Computed values

Crystal  Symmetry  Theory  Result  measured
Ga3N2As  No. 119  DFT (PBEsol)  lattice parameter a 3.464 Å; cell length c 14.54 Å; ρ_calc 5.943 g/cc; ⟨dNN⟩ 2.066 Å  -
AgCrO3F  C2/m  HSE06+D3  lattice parameter a 9.237 Å; unit-cell edge length b 8.153 Å; cell length c 4.949 Å; ρ_calc 4.052 g/cc; ⟨dNN⟩ 1.728 Å; conventional unit cell angle β 93.86 degrees  -
TiNiSb  F-43m  r²SCAN0  lattice parameter a 5.931 Å  a = 5.872 Å (diffraction)
thenardite-type cadmium orthosilicate  -  BEEF-vdW  lattice parameter a 6.118 Å; unit-cell edge length b 10.029 Å; cell length c 12.010 Å  a = 6.011 Å (single crystal, single-crystal X-ray diffraction, on the paper's own axes)
beta-gallium(III) selenide  No. 9  BLYP  lattice parameter a 6.989 Å; unit-cell edge length b 12.362 Å; cell length c 6.928 Å; β 108.44 degrees  a = 6.66 Å (diffraction structure determination, on the paper's own axes)
CaZnGa2Al  No. 119  r2SCAN meta-GGA  lattice parameter a 4.159 Å; cell length c 11.04 Å; ρ_calc 4.730 g/cc; ⟨dNN⟩ 2.657 Å; shortest Zn–neighbor distance in the first coordination shell 2.578 Å; d_max from Zn to its first coordination shell 2.578 Å  -
TiTa2VSi8  No. 5  r2SCAN meta-GGA  lattice parameter a 3.503 Å; unit-cell edge length b 13.69 Å; cell length c 7.105 Å  -
CaMg2  No. 194  HSE06+D3  lattice parameter a 6.074 Å; cell length c 10.052 Å  a = 6.22, c = 10.1 Å (MgZn2 type (C14))